Calculated properties

Crystal & Symmetry & System & observed & Functional & Remark & Result \\
\hline
WRuCo$_2$ & P4/mmm & - & - & HSE06 & - & average volume per atom 12.1 Å³/atom \\
film of Fe$_2$O$_3$(0001) [R$\bar{3}$c] on CdSe(111)A [F$\bar{4}$3m] & - & - & - & r²SCAN+rVV10 & - & interfacial work of separation 1.03 J/m^2; minimum distance across the interface d$_{min}$ 2.32 Å; dipole-induced potential shift at the interface -0.37 eV \\
Ti$_2$Pt$_2$PbSi & R3m & - & - & PBEsol on HSE06 bands with spin–orbit coupling & - & μ$_h$ (300 K, directional average) 84.08 cm2/V·s; basal-plane hole mobility at 300 K 122.7 cm2/V·s; out-of-plane (c-axis) hole mobility at 300 K 6.928 cm2/V·s \\
BaAsF$_5$ & Pbcm & - & - & r2SCAN & - & average QTAIM charge of Ba 1.77 e; average QTAIM charge of As 2.05 e; average QTAIM charge of F -0.76 e \\
SrAlCr$_2$O$_8$ & Cm & - & - & r²SCAN+U & - & average volume per atom 13.6 Å³/atom \\
hexagonal-diamond Ge & - & V$_\text{Ge}$, in the growth that favours it most & - & r²SCAN with HSE06 band edges & In silicon so small a cell misses the pairing of the vacancy's bonds, so +1 comes out stable, which it isn't, and in r2SCAN the levels were 0.4 eV off & midgap formation energy 2.52 eV \\
ordered In$_{0.2}$Al$_{0.8}$Sb & Imm2 & - & - & r2SCAN & - & lowest zone-center optical phonon frequency (negative if imaginary) 45.29 cm-1; mean clamped-ion dielectric constant 10.91; n$_{avg}$ (long-wavelength limit, mean over directions) 3.304 \\
largely disordered AuCr electrode on a-Al$_2$O$_3$ & - & - & - & r²SCAN with HSE06 band edges & a learned potential made the glass; doubtful & hole Schottky barrier 4.19 eV \\
Mg$_2$SnSiAs$_4$ & I$\bar{4}$ & at 600 K & - & r²SCAN+rVV10 & - & frequency ω at which the normalized cumulative κ$_L$ of 100 nm grains reaches 50% 52 cm-1; frequency ω at which the normalized cumulative κ$_L$ of 100 nm grains reaches 90% 126 cm-1 \\
ZnSiSb$_2$ & I$\bar{4}$2d & electrons & - & r²SCAN with spin–orbit coupling & The undoped crystal's own electrons and holes change the coefficient by 10 μV/K or more up to 10¹⁹ per cm³ at 900 K, and the second set's often at heavier doping and lower temperature too. Those values hang on the gap, and on giving electrons and holes the same relaxation time. r2SCAN usually makes a gap too narrow. HSE06 gives these bands a gap of 1.02 eV & maximum PF/τ at 300 K 23 ×10¹⁰ W/(m K² s); maximum PF/τ at 600 K 69 ×10¹⁰ W/(m K² s); maximum PF/τ at 900 K 120 ×10¹⁰ W/(m K² s) \\
AlSi$_2$ON$_3$ & P2$_1$/m & - & AlSi2ON3 (β, P63/m): Young's modulus 230 GPa (ceramic) & PBEsol & - & elastic shear modulus 84 GPa; modulus of elasticity in tension 223 GPa \\
La4TcCl5 & C2/m & - & - & r²SCAN+rVV10 & - & plasma frequency 1.03 eV; rms electron group velocity at E$_F$ 1.92 ×10⁵ m/s; product of resistivity and mean free path 99.0 ×10⁻¹⁶ Ω m²; lowest plasma frequency ω$_p$ 0.25 eV; maximum Drude plasma frequency 1.66 eV; ρλ along the most favorable axis 39.9 ×10⁻¹⁶ Ω m² \\
V$_3$C(100) slab & Pmmn & 4.1 Å film & - & HISS & - & work function Φ 4.43 eV \\
Sr2AgGa5 & Cmcm & - & - & r2SCAN & - & plasma frequency 3.36 eV; rms electron group velocity at E$_F$ 5.26 ×10⁵ m/s; product of resistivity and mean free path 24.7 ×10⁻¹⁶ Ω m²; lowest plasma frequency ω$_p$ 2.26 eV; maximum Drude plasma frequency 4.01 eV; ρλ along the most favorable axis 16.9 ×10⁻¹⁶ Ω m² \\
CuInSeS(110) slab & I2$_1$2$_1$2$_1$ & outermost layer S, subsurface CuIn and, on the other side, outermost layer Se, subsurface CuIn & - & r2SCAN & - & averaged surface energy E$_{surf}$ 0.46 J/m^2; azimuthally averaged mean surface stress (tensile > 0) 0.1 N/m \\
Cs$_4$TlSbCl$_{12}$(110) slab & I4$_1$/amd & outermost layer a half-occupied layer of Cl, subsurface 2 Cl, 2 Cs, TlSbCl$_4$, 2 Cs, 2 Cl and 4 Cl, from the bulk band edges & - & HSE06 & - & surface IP 7.53 eV \\
Mg$_2$AlB$_6$ & Pbam & - & - & r2SCAN & - & stiffness coefficient c$_{44}$ 65.3 GPa; stiffness coefficient c$_{55}$ 64.1 GPa; stiffness coefficient c$_{66}$ 209 GPa \\
Sc5SiS4 & I4/m & - & - & r2SCAN & - & ΔE$_f$ -1.88 eV per atom \\
Ba3In2 & C2/c & - & - & r2SCAN & - & stiffness coefficient c$_{11}$ 34.0 GPa; stiffness coefficient c$_{12}$ 13.2 GPa; stiffness coefficient c$_{13}$ 15.4 GPa; stiffness coefficient c$_{22}$ 32.4 GPa; stiffness coefficient c$_{23}$ 16.1 GPa; stiffness coefficient c$_{33}$ 36.3 GPa \\
chalcopyrite MgSiP2 & I-42d & Al on Si's site & - & r²SCAN with HSE06 band edges & further charges may be stable & (0/−1) defect level above the top of the valence band 0.23 eV; (0/−1) defect level below the bottom of the conduction band 1.77 eV \\
TiTa2NbS8 & P2/m & - & - & rVV10 & - & lowest zone-center optical phonon frequency (negative if imaginary) 29.28 cm-1 \\
SrCePd$_2$Sn$_4$ & Amm2 & - & - & r2SCAN & - & Ce 5d orbital occupancy per atom 2.0; occupied Ce 5d band center relative to the Fermi level -2.18 eV; Ce 4f orbital occupancy per atom 1.2; occupied Ce 4f band center relative to the Fermi level -0.62 eV; Pd 4d orbital occupancy per atom 9.4; occupied Pd 4d band center relative to the Fermi level -3.52 eV \\
ThTe & Pm$\bar{3}$m & - & bulk modulus 102 GPa (high-pressure X-ray diffraction) & r²SCAN+rVV10 & - & K$_0$ 91 GPa \\
Cu4TeSe5 & Pmmn & neutral Te vacancy, 40-atom cell, from the pure elements & - & PBEsol & - & ΔE$_f$ 0.62 eV \\
laitakarite (Bi4Se3) & R-3m & +2.4% uniaxial strain along [0001] & unstrained Bi4Se3 (R-3m): volume 30.08 Å³/atom (diffraction) & vdW-DF3-opt2 & - & average volume per atom 30.8 Å³/atom \\
C6H2Br2N2O & P212121 & - & - & r²SCAN+rVV10 & - & average electron effective mass 4.90 m₀ \\
Ca$_7$ScAs$_2$ & R$\bar{3}$m & - & - & r2SCAN & - & average volume per atom 36.7 Å³/atom \\
GaZr$_2$(PO$_4$)$_3$ & R$\bar{3}$c & electrons & - & r²SCAN with spin–orbit coupling & The electrons are so heavy that they may hop rather than move in bands, which the calculation assumes & thermoelectric power at 900 K and a carrier density of 1e+18 cm⁻³ -840 μV/K; thermoelectric power at 900 K and a carrier density of 1e+19 cm⁻³ -642 μV/K; thermoelectric power at 900 K and a carrier density of 1e+20 cm⁻³ -444 μV/K; thermoelectric power at 900 K and a carrier density of 1e+21 cm⁻³ -247 μV/K \\
CaB$_6$ & Pm$\bar{3}$m & - & Debye temperature 700 K (diffraction, x-ray) & r2SCAN & - & ratio of bulk modulus to shear modulus 1.68; longitudinal sound velocity v$_L$ 10.6 km/s; transverse sound velocity 6.12 km/s; mean sound velocity v$_m$ 6.80 km/s; Debye temperature T$_D$ 936 K; minimum lattice thermal conductivity κ$_{min}$ 2.7 W/m-K \\
(C$_6$H$_8$N$_4$)I$_2$ & C2/m & - & - & r²SCAN+rVV10 & - & density-of-states mass of conduction electrons 3.7 m₀; N$_C$ (300 K) 1.8e+20 per cm³; spacing of the two lowest CBs 0.64 eV; hole eff. mass 8.7 m₀; m$_{dh}$* 15 m₀; VB effective density of states at 300 K 1.4e+21 per cm³ \\
C$_2$H$_5$Cu$_2$N$_5$O$_5$S & P2$_1$/c & - & - & r²SCAN+rVV10 & - & stiffness coefficient c$_{11}$ 103 GPa; stiffness coefficient c$_{12}$ 31.5 GPa; stiffness coefficient c$_{13}$ 28.8 GPa; stiffness coefficient c$_{22}$ 61.1 GPa; stiffness coefficient c$_{23}$ 23.0 GPa; stiffness coefficient c$_{33}$ 43.4 GPa \\
Sc4TiZn5 & P4/mmm & - & - & r2SCAN & - & first-neighbor distance r(Ti–Zn) 2.75 Å; first-neighbor distance r(Sc–Zn) 2.87 Å \\